Simulation summary

Task: estimate the r2SCAN result for amorphous Co60Ti15B25 (remark: a learned potential made the glass).
Answer: density 7.438 g/cm³ and formation energy -0.150 eV/atom

Task: estimate the r2SCAN result for Sn7La3 in Cmmm.
Answer: absorption of a small sphere in water (400 to 700 nm) 15 μm²/μm³ and absorption of a small sphere in water (700 to 1350 nm) 4.4 μm²/μm³

Q: What does r2SCAN give for Ni3WV3Si5 in R3m?
A: The density of states within about 0.4 eV of the Fermi level is 0.506 states/eV per atom, the spin polarisation near the Fermi level is 15.98 % and the largest spin moment on one atom is 0.900 μB.

Q: What does r2SCAN+rVV10 give for ZrFeI6 in P-31c?
A: The exfoliation energy is 13.6 meV/Å² and the exfoliation energy without the dispersion term is 2.56 meV/Å².

Task: estimate the GFN1-xTB (tight binding) result for Bi2Te3 in P-3m1 (+2% biaxial strain in the (0001) plane).
Answer: energy relative to the unstrained cell 3.333 meV/atom and mean in-plane stress, positive in tension 0.903 GPa

Q: What does r2SCAN give for Ti3Rh5 in Pbam?
A: The volume is 14.3 Å³ per atom.
When Ti3Rh5 (Pbam) is measured, the volume is 14.24 Å³/atom (diffraction).

Q: What does r2SCAN give for the (100) surface of BaRhIn2 in Cmcm (ending in BaRhIn2 over BaRhIn2)?
A: The outer atoms move out from slab middle (Ba) is 0.07 Å, the outer atoms move out from slab middle (Rh) is -0.28 Å and the outer atoms move out from slab middle (In) is -0.03 Å.

Task: estimate the r2SCAN result for Ti2IrGa in Cmmm.
Answer: quadrupole coupling size (Ga) 27.9 MHz and highest NQR line (Ga) 15.4 MHz

Task: estimate the r2SCAN result for DyNi2B2 in C2/c.
Answer: absorption of a small sphere in water (400 to 700 nm) 19 μm²/μm³ and absorption of a small sphere in water (700 to 1350 nm) 6.1 μm²/μm³

Q: What does r2SCAN give for BC2N in R3m?
A: The bulk modulus is 408 GPa.
Measurements on BC2N (cubic) find a bulk modulus of 282 GPa (298 K, extrapolated to zero pressure, X-ray diffraction compression).

Task: estimate the PBEsol result for BiPbCsBr6 in P312.
Answer: mean electronic relative permittivity 3.594, long-wavelength refractive index (mean over directions) 1.896 and birefringence (extraordinary less ordinary index) -0.220

Q: What does LDA give for SnTiBa2S6 in P4mm (-1.6% biaxial strain in the (001) plane) (remark: doubtful: it relaxed to a cell whose proportions differ from the given one's by over 8%)?
A: The volume is 23.4 Å³ per atom.